Simulation summary

BaGeSb (No. 187) by r2SCAN+rVV10 -> colour CIELAB (L*) 69, colour CIELAB (a*) 0.00, colour CIELAB (b*) -9, colour CIELAB (C*) 9
Bi2Ga4O9 (Pbam) by DFT-r2SCAN -> bulk modulus 103 GPa [measured: bulk modulus 102 GPa (synchrotron powder XRD in diamond anvil cell)]
Na2CuP (No. 63) by r2SCAN+rVV10 -> energy of formation -0.45 eV per atom
Sc8N5 (R-3m) by DFT-r2SCAN -> resistivity rise at 300 K 0.45 % per K, resistivity at 77 K 2.0 μΩ cm, resistivity of 8nm wire along best of three axes at 300 K 37 μΩ cm, current weighted mean free path at 300 K 6.4 nm, Drude lifetime at 300 K 15 fs, electronic thermal conductivity by Wiedemann Franz at 300 K 21 W/(m K)
Ca3PaPu2N6 (No. 12) by DFT-r2SCAN -> net moment 0.75 μB per atom
Rb3KCu2P2 (No. 6) by DFT-r2SCAN -> volume 28.5 Å³ per atom
LaAuAl (No. 44), (100) face, 4.6-Å-thick slab by DFT-r2SCAN -> density of states within about 0.2 eV of the Fermi level 0.797 states/eV per atom
Sr5Ca7 (No. 25) by DFT-r2SCAN -> mean Bader charge (Sr) 0.57 e, mean Bader charge (Ca) -0.36 e
Co2B2O5 (No. 2), (01-1) face, O-terminated, with Co beneath by r2SCAN+U -> outer atoms move out from slab middle (O) -0.08 Å
bixbyite In2O3, Zn atom occupying an In lattice site (Zn_In) by DFT-HSE06 -> transition level above valence band (0/-1) 0.81 eV, transition level below conduction band (0/-1) 1.79 eV
VIrRhCo (No. 47), 8 GPa by DFT (LDA) -> calculated band gap 0.00 eV
Li3BiMnO6 (C2) by r2SCAN+U -> mean electron mass 1.20 electron masses